| Compound | Symmetry | Method | Result | experiment |
|---|---|---|---|---|
| CaBi2O4 | Fdd2, No. 43 | r2SCAN | elastic constant (C44) 35.8 GPa; elastic constant (C55) 40.1 GPa; elastic constant (C66) 11.0 GPa | - |
| BaSn4(PO4)6 | R-3, No. 148 | r2SCAN | elastic constant (C15) 1.0 GPa | - |
| Au2SeS | Cm | r²SCAN+rVV10 | elastic constant (C46) 4.3 GPa | - |
| Sc3Cu4Zn2 | C2/m, No. 12 | r2SCAN | elastic constant (C44) 25.9 GPa; elastic constant (C55) 34.7 GPa; elastic constant (C66) 33.2 GPa; elastic constant (C15) -21.1 GPa; elastic constant (C25) -14.0 GPa; elastic constant (C35) -16.2 GPa | - |
| Sr3Pt4In2 | C2/m | r2SCAN | elastic constant (C46) 4.3 GPa | - |
| NiPt3Se8 | R-3m | r²SCAN+rVV10 | elastic constant (C11) 146 GPa; elastic constant (C12) 52.2 GPa; elastic constant (C13) 16.7 GPa; elastic constant (C33) 32.4 GPa; elastic constant (C44) 6.9 GPa; elastic constant (C14) 0.5 GPa | - |
| TaPt2 | I4/mmm, No. 139 | r2SCAN | elastic constant (C11) 325 GPa; elastic constant (C12) 284 GPa; elastic constant (C13) 188 GPa; elastic constant (C33) 472 GPa; elastic constant (C44) 98.4 GPa; elastic constant (C66) 167 GPa | - |
| Ba6Sb3O | Cmc21, No. 36 | r²SCAN+rVV10 | elastic constant (C44) 7.2 GPa; elastic constant (C55) 8.0 GPa; elastic constant (C66) 3.7 GPa | - |
| TbWB4 | Pbam, No. 55 | r2SCAN | elastic constant (C11) 510 GPa; elastic constant (C12) 84.9 GPa; elastic constant (C13) 106 GPa; elastic constant (C22) 506 GPa; elastic constant (C23) 115 GPa; elastic constant (C33) 447 GPa | - |
| Li3CuB3O7 | P-1, No. 2 | r2SCAN | elastic constant (C24) -35.9 GPa; elastic constant (C25) -11.8 GPa; elastic constant (C26) 48.2 GPa; elastic constant (C34) 1.9 GPa; elastic constant (C35) 29.0 GPa; elastic constant (C36) 3.1 GPa | - |
| C6H11N3O3 | P21, No. 4 | r²SCAN+rVV10 | elastic constant (C44) 4.5 GPa; elastic constant (C55) 7.2 GPa; elastic constant (C66) 5.5 GPa; elastic constant (C15) -5.0 GPa; elastic constant (C25) -0.2 GPa; elastic constant (C35) -6.1 GPa | - |
| BaZnOTe | P63mc, No. 186 | r²SCAN+rVV10 | elastic constant (C11) 91.6 GPa; elastic constant (C12) 46.7 GPa; elastic constant (C13) 27.9 GPa; elastic constant (C33) 74.0 GPa; elastic constant (C44) 25.1 GPa | - |
| ZnSe3O9 | Cc, No. 9 | r2SCAN | elastic constant (C46) 3.0 GPa | - |
| Eu3Al2Ge4 | C2/m, No. 12 | r2SCAN | elastic constant (C46) 0.3 GPa | - |
| Rb3ScAs2 | Ibam, No. 72 | r²SCAN+rVV10 | elastic constant (C11) 27.2 GPa; elastic constant (C12) 12.5 GPa; elastic constant (C13) 7.0 GPa; elastic constant (C22) 31.3 GPa; elastic constant (C23) 14.2 GPa; elastic constant (C33) 48.0 GPa | - |
| Nb3W3Mo2 | Immm, No. 71 | r2SCAN | elastic constant (C11) 382 GPa; elastic constant (C12) 218 GPa; elastic constant (C13) 162 GPa; elastic constant (C22) 378 GPa; elastic constant (C23) 163 GPa; elastic constant (C33) 434 GPa | - |
| Ba2Mn2O5 | Pbam | r²SCAN+U | elastic constant (C11) 195 GPa; elastic constant (C12) 62.4 GPa; elastic constant (C13) 71.1 GPa; elastic constant (C22) 209 GPa; elastic constant (C23) 80.4 GPa; elastic constant (C33) 233 GPa | - |
| LaRuGa5 | P4/mmm, No. 123 | r2SCAN | elastic constant (C11) 170 GPa; elastic constant (C12) 35.3 GPa; elastic constant (C13) 55.5 GPa; elastic constant (C33) 156 GPa; elastic constant (C44) 58.2 GPa; elastic constant (C66) 42.2 GPa | - |
| FeRu3 | Pmmn, No. 59 | r2SCAN | elastic constant (C11) 485 GPa; elastic constant (C12) 151 GPa; elastic constant (C13) 165 GPa; elastic constant (C22) 466 GPa; elastic constant (C23) 182 GPa; elastic constant (C33) 471 GPa | - |
| Sr2ScPd3Sb4 | P-4m2, No. 115 | r2SCAN | elastic constant (C11) 95.7 GPa; elastic constant (C12) 58.0 GPa; elastic constant (C13) 65.4 GPa; elastic constant (C33) 106 GPa; elastic constant (C44) 24.1 GPa; elastic constant (C66) 26.7 GPa | - |
| zincite (ZnO) | - | r2SCAN | elastic constant (C11) 210 GPa; elastic constant (C12) 129 GPa; elastic constant (C13) 113 GPa; elastic constant (C33) 220 GPa; elastic constant (C44) 38.1 GPa | C11 = 206 GPa (wurtzite, 298 K), C12 = 121.1 GPa (single crystal, 300 K), C13 = 106.1 GPa (hexagonal), C33 = 209.5 GPa (300 K), C44 = 42.5 GPa (hexagonal, single crystal, 293 K) |
| La6In5Sb | Immm | r2SCAN | elastic constant (C44) 31.5 GPa; elastic constant (C55) 16.7 GPa; elastic constant (C66) 34.9 GPa | - |
| Sc5Rh4In | P4/mmm, No. 123 | r2SCAN | elastic constant (C11) 207 GPa; elastic constant (C12) 67.1 GPa; elastic constant (C13) 112 GPa; elastic constant (C33) 96.3 GPa; elastic constant (C44) 56.8 GPa; elastic constant (C66) 51.1 GPa | - |
| VWMo6 | P4/mmm, No. 123 | r2SCAN | elastic constant (C11) 428 GPa; elastic constant (C12) 219 GPa; elastic constant (C13) 161 GPa; elastic constant (C33) 489 GPa; elastic constant (C44) 104 GPa; elastic constant (C66) 164 GPa | - |